1. calcium yttrium sulfide CaY2S3 (space group P-3m1, trigonal): r2SCAN E_hull 0.0 meV atom⁻¹, E_coh per atom 5.53 eV/atom, DOS at EF 0.30 per eV per atom, bare linear specific-heat coefficient γb 4.20 mJ/(mol K²), D_calc 4.01 g/cc
2. Ag3SiTe4 (space group I-42m, tetragonal): r2SCAN, harmonic band-edge frequency ratio f_upper/f_lower of the first phononic bandgap calculated with r2SCAN (1 if no gap exists) 2.05, zero-point energy EZP from r2SCAN phonons 22.2 meV atom⁻¹, S_vib(298 K, r2SCAN) 366.4 J/(mol K)
3. C16H24Br4CuN2 (space group C2, monoclinic): PBEsol+DMFT (remark: doubtful: the run may have ended in a false, metastable or unconverged electronic or spin state) Sommerfeld constant 39.67 mJ/(mol K²)
4. Ba2Cu15Zn2 (space group R-3m): r2SCAN E_hull 71 meV atom⁻¹, E_coh per atom 3.43 eV/atom, DOS at EF 0.34 per eV per atom, bare linear specific-heat coefficient γb 15.0 mJ/(mol K²), D_calc 7.94 g/cc
5. Sc4PdAg3 intermetallic (space group P4/mmm, tetragonal): PBEsol+DMFT Sommerfeld constant 13.520 mJ/(mol K²)
6. Ni5Al (space group Cmmm): PBEsol+DMFT Sommerfeld constant 43.482 mJ/(mol K²)
7. yttrium nickel ruthenium phosphide Y2Ni3RuP4 (space group P-4m2, tetragonal): r2SCAN E_hull 64 meV atom⁻¹, E_coh per atom 5.25 eV/atom, DOS at EF 0.22 per eV per atom, bare linear specific-heat coefficient γb 5.1 mJ/(mol K²), D_calc 6.61 g/cc
8. LaGe (space group Cmcm): r2SCAN V(300 K) 27.29 Å^3/atom, density at 300 K 6.44 g/cc, static bulk modulus B0 64 GPa, bulk modulus at 0 K 63 GPa, bulk modulus at 300 K 59 GPa, isobaric heat capacity at 300 K 50.4 J/(mol K) [measured: volume 26.46 Å³/atom (diffraction)]
9. EuNi(OH)2Cl2 (space group P3m1): r2SCAN+U+rVV10 E_hull 183 meV atom⁻¹, DOS at EF 0.76 per eV per atom, bare linear specific-heat coefficient γb 14.40 mJ/(mol K²), D_calc 4.46 g/cc
10. lanthanum platinum antimonide LaPt2Sb2 (space group P2_1/m, monoclinic): r2SCAN E_hull 8 meV atom⁻¹, E_coh per atom 5.07 eV/atom, DOS at EF 0.35 per eV per atom, bare linear specific-heat coefficient γb 4.05 mJ/(mol K²), D_calc 11.15 g/cc, formation energy per atom including spin-orbit coupling -0.965 eV/atom
11. lanthanum indium germanide La2In3Ge2 (space group C2/m, monoclinic): r2SCAN E_hull 20 meV atom⁻¹, E_coh per atom 3.91 eV/atom, DOS at EF 0.37 per eV per atom, bare linear specific-heat coefficient γb 6.16 mJ/(mol K²), D_calc 7.10 g/cc
12. PtGa3 intermetallic (space group Cmcm, orthorhombic): r2SCAN E_hull 30 meV atom⁻¹, E_coh per atom 4.00 eV/atom, DOS at EF 0.24 per eV per atom, bare linear specific-heat coefficient γb 2.28 mJ/(mol K²), D_calc 10.07 g/cc, formation energy per atom including spin-orbit coupling -0.435 eV/atom
13. Pt2CuIn4 intermetallic (space group R-3m, rhombohedral): r2SCAN E_hull 108 meV atom⁻¹, E_coh per atom 3.96 eV/atom, DOS at EF 0.41 per eV per atom, bare linear specific-heat coefficient γb 6.72 mJ/(mol K²), D_calc 10.41 g/cc, formation energy per atom including spin-orbit coupling -0.398 eV/atom
14. La8RhAu5 (space group I-4): r2SCAN E_hull 56 meV atom⁻¹, E_coh per atom 4.59 eV/atom, DOS at EF 1.23 per eV per atom, bare linear specific-heat coefficient γb 40.6 mJ/(mol K²), D_calc 9.01 g/cc, formation energy per atom including spin-orbit coupling -0.761 eV/atom
15. B2 CoGa (space group Pm-3m, cubic): r2SCAN E_hull 0.0 meV atom⁻¹, E_coh per atom 3.97 eV/atom, DOS at EF 0.31 per eV per atom, bare linear specific-heat coefficient γb 1.48 mJ/(mol K²), D_calc 9.17 g/cc
16. Cu7In3 with zinc occupying 2 out of 12 indium sites: r2SCAN volume change on formation from the elements -8.32 %, formation energy (E_form) -0.0406 eV/atom, E(compound) − E(competing phases) 0.0018 eV/atom
17. Ga2GePo (space group I-42d): r2SCAN+rVV10 E_hull 6 meV atom⁻¹, E_coh per atom 3.26 eV/atom, DOS at EF 0.001 per eV per atom, bare linear specific-heat coefficient γb 0.012 mJ/(mol K²), D_calc 6.36 g/cc, formation energy per atom including spin-orbit coupling -0.073 eV/atom
18. cobalt silicide CoSi (space group C2/m, monoclinic): PET-OMAD-S (machine-learned potential) lowest optical-branch frequency at the BZ center (negative for an imaginary mode) 222.2 cm-1, average linear CTE at 300 K 9.430 ×10⁻⁶ K⁻¹, Gruneisen gamma at 300 K 1.791, Cp(300 K) 43.94 J/(mol K), S at 298.15 K 46.62 J/(mol K) [measured: CoSi (P213): linear thermal expansion coefficient 11.1 10⁻⁶/K (293 to 1073 K), heat capacity 10.6 cal/(mol K) (293 K), standard entropy 10.2 cal/(mol K) (298 K)]
19. SiTe (space group P-3m1): r2SCAN+rVV10 E_hull 133 meV atom⁻¹, E_coh per atom 3.61 eV/atom, DOS at EF 0.07 per eV per atom, bare linear specific-heat coefficient γb 0.34 mJ/(mol K²), D_calc 5.02 g/cc, formation energy per atom including spin-orbit coupling 0.059 eV/atom
20. AgAlO2 (space group P63/mmc): r2SCAN lowest optical-branch frequency at the BZ center (negative for an imaginary mode) 47.49 cm-1, average linear CTE at 300 K 6.809 ×10⁻⁶ K⁻¹, in-plane (⊥ c) coefficient of linear thermal expansion at 300 K 8.369 ×10⁻⁶ K⁻¹, linear expansion coefficient α∥c at 300 K 3.689 ×10⁻⁶ K⁻¹, Gruneisen gamma at 300 K 1.294, Cp(300 K) 73.28 J/(mol K)
21. calcium titanium oxide Ca6TiO8 (space group Fm-3m, cubic): r2SCAN, harmonic band-edge frequency ratio f_upper/f_lower of the first phononic bandgap calculated with r2SCAN (1 if no gap exists) 1, zero-point energy EZP from r2SCAN phonons 59.7 meV atom⁻¹, S_vib(298 K, r2SCAN) 280 J/(mol K)
22. Tb(SO4)F·H2O (space group P2_1/c, monoclinic): r2SCAN phonon entropy Sph(50 K) 12 J/(mol K), phonon entropy Sph(100 K) 45 J/(mol K), phonon entropy Sph(200 K) 111 J/(mol K), phonon entropy Sph(298 K) 167 J/(mol K), phonon entropy Sph(600 K) 293 J/(mol K), phonon entropy Sph(1000 K) 402 J/(mol K)
23. tantalum tungsten vanadium carbide Ta2WVC4 (space group Amm2, orthorhombic): PBEsol+DMFT Sommerfeld constant 13.312 mJ/(mol K²)
24. Cu2HgF4 (space group C2/c): r2SCAN E_hull 76 meV atom⁻¹, E_coh per atom 3.18 eV/atom, DOS at EF 0.27 per eV per atom, bare linear specific-heat coefficient γb 4.48 mJ/(mol K²), D_calc 6.30 g/cc, formation energy per atom including spin-orbit coupling -1.489 eV/atom
25. barium niobium arsenide BaNb2As2 (space group I4/mmm, tetragonal): r2SCAN E_hull 21 meV atom⁻¹, E_coh per atom 5.03 eV/atom, DOS at EF 0.44 per eV per atom, bare linear specific-heat coefficient γb 5.15 mJ/(mol K²), D_calc 6.64 g/cc
26. L21 YAu2In: r2SCAN Cv(50 K) 61.2 J/(mol K), Cv(100 K) 85.6 J/(mol K), Cv(200 K) 95.6 J/(mol K), Cv(298 K) 98.0 J/(mol K), Cv(600 K) 99.2 J/(mol K), Cv(1000 K) 99.6 J/(mol K)
27. Cu5Ga6 intermetallic (space group Immm, orthorhombic): r2SCAN E_hull 112 meV atom⁻¹, E_coh per atom 3.32 eV/atom, DOS at EF 0.27 per eV per atom, bare linear specific-heat coefficient γb 7.0 mJ/(mol K²), D_calc 7.90 g/cc
28. Tl2SiS3 (space group P-1): r2SCAN+rVV10 Cv(50 K) 64.8 J/(mol K), Cv(100 K) 94.2 J/(mol K), Cv(200 K) 122.4 J/(mol K), Cv(298 K) 134.4 J/(mol K), Cv(600 K) 145.2 J/(mol K), Cv(1000 K) 148.2 J/(mol K)
29. GeIrSe (space group P2_1, monoclinic): r2SCAN Cv(50 K) 15.3 J/(mol K), Cv(100 K) 42.9 J/(mol K), Cv(200 K) 63.9 J/(mol K), Cv(298 K) 69.6 J/(mol K), Cv(600 K) 73.5 J/(mol K), Cv(1000 K) 74.4 J/(mol K)
30. cerium bismuth nitride Ce2BiN (space group P4/nmm, tetragonal): r2SCAN+rVV10 E_hull 0.0 meV atom⁻¹, E_coh per atom 5.46 eV/atom, DOS at EF 0.61 per eV per atom, bare linear specific-heat coefficient γb 5.72 mJ/(mol K²), D_calc 8.08 g/cc, formation energy per atom including spin-orbit coupling -1.437 eV/atom
31. NiRhZnIn intermetallic (space group Pmmm, orthorhombic): r2SCAN E_hull 65 meV atom⁻¹, E_coh per atom 3.81 eV/atom, DOS at EF 0.25 per eV per atom, bare linear specific-heat coefficient γb 2.32 mJ/(mol K²), D_calc 9.96 g/cc
32. Nb2AuGa intermetallic (space group P4/mmm, tetragonal): r2SCAN E_hull 74 meV atom⁻¹, E_coh per atom 5.05 eV/atom, DOS at EF 0.61 per eV per atom, bare linear specific-heat coefficient γb 5.72 mJ/(mol K²), D_calc 11.14 g/cc, formation energy per atom including spin-orbit coupling -0.294 eV/atom